Computed values

Formula; Symmetry; Case; Method; Remark; Volume [Å3/atom]; lab value
PtNi₄Ti; P6/mmm; -; r²SCAN; -; 12; -
AuNi₂Pt₃; P4/mmm; at 5 GPa; r²SCAN; doubtful; 14; -
Cu₂ZnSi₀.₃₇₅Sn₀.₆₂₅S₄; Pmn2₁; disordered solid solution; r²SCAN; -; 19; -
Pd6PtGe; Cmmm; -; r²SCAN; -; 15; -
LuCuCd; P63/mmc; -; HISS; -; 21; -
RbAu; F-43m; -; HSE06+D3; -; 56; RbAu (Pm-3m): volume 34.41 Å³/atom (293 K, diffraction)
Zn4SnTe5; I4/mmm; -; HSE06; -; 25; -
Mo₃B₄; Immm; -; r²SCAN; -; 10; -
Cr₄Cu₃CeO₁₂; Im-3; -; r²SCAN+U; -; 10; -
Y₅S₆; C2/m; -; r²SCAN; -; 23; -
SrBiSbSnO₆; R3; -; GGA-PBEsol; -; 15; -
Ni₃PdZr₂HfSb₄; Pm; -; PET-OMat-S (machine-learned potential); -; 20; -
V5PtC2; Immm; -; BEEF-vdW; -; 12; -
TaHfF₆; Fm-3m; -; MACE-MPA-0 (machine-learned potential); -; 18; -
MgCd₂SSe₂; P3m1; -; r²SCAN; -; 27; -
C₈H₄As₂; P2₁/c; at 1.5 GPa; HSE06+D3(BJ); doubtful: it relaxed to a cell whose proportions differ from the given one's by over 8%; 13; -